Calculated properties

KCu7Se8 [I-4m2, no. 119] / r²SCAN / formation energy from the elements -0.27 eV atom⁻¹
ThTe [P63/mmc] / r²SCAN / net magnetization 0.00 μ_B/atom
YNiSi [Pnma, no. 62] / r²SCAN / minimum plasma energy ħω_p over all directions 2.77 eV / plasma frequency maximized over polarization directions 4.35 eV / r.m.s. velocity on the Fermi surface 3.67 10⁵ m/s / resistivity scaling figure of merit ρ0 × λ 16.2 10⁻¹⁶ Ω m² / ρλ along the best axis 9.9 10⁻¹⁶ Ω m² / resistivity × electron MFP, worst axis 24.9 10⁻¹⁶ Ω m²
Ni5Pd6S2 [I-4m2, no. 119] / r²SCAN / crystallographic density Dx 9.22 g/cm3 / E_compound − E_competing phases 74 meV/atom / energy of cohesion 4.24 eV atom⁻¹ / density of states at the Fermi level 1.04 per eV per atom
Ca5IrHg2 [Fmmm] / r²SCAN / crystallographic density Dx 5.73 g/cm3 / energy of cohesion 2.77 eV atom⁻¹ / density of states at the Fermi level 0.65 per eV per atom
NbIBrCl3 [P21, no. 4] / a switching path (energies and Berry phases in r2SCAN+rVV10) / intrinsic coercive electric field Ec 29.9 MV/cm
Sc2Pb [P4/nmm, no. 129] / r²SCAN (remark: the magnetic order is undecided) / energy by which FM order is favored over the best competing order 1 meV per magnetic atom
zircon-type yttrium(III) phosphate / PBEsol, Reuss's bound at 300 K / PBEsol-calculated K_Reuss at 300 K 134.9 GPa [expt.: bulk modulus 149 GPa (zircon, 300 K, synchrotron powder XRD)]